First-principles data

r²SCAN gives gadolinium disulfide (GdS2) (space group P21/c) a phonon mean-free-path at a normalised accumulated thermal conductivity of 0.5 at 300 K (Peierls–Boltzmann equation, r²SCAN) of 20.5 nm and a relative weight of four-phonon processes in the scattering of heat-conducting phonons at 300 K (r2SCAN Boltzmann transport) of 5.0 %.
r²SCAN gives Ba2(TeO2)(TeO3) (space group Pm) a Froehlich coupling parameter of the electron polaron of 4.95, a polaron binding energy for electrons of 174 meV, a Fröhlich α (holes) of 4.32, a hole-polaron binding energy Eb of 147 meV and an effective LO phonon energy ħω_LO of 32 meV.
Experiment gives SrAl2O4 (P21) an optical gap of 6.5 eV (onset of fundamental absorption in VUV spectra). r²SCAN predicts that strontium monoaluminate (SrAl2O4) (space group Fd-3m) has a computed energy band gap of 3.98 eV.
r²SCAN predicts that LaRuRhSi2 (space group I-4m2) has an ε2^inter(3 eV) of 10 and an ε2^inter(5 eV) of 9.0.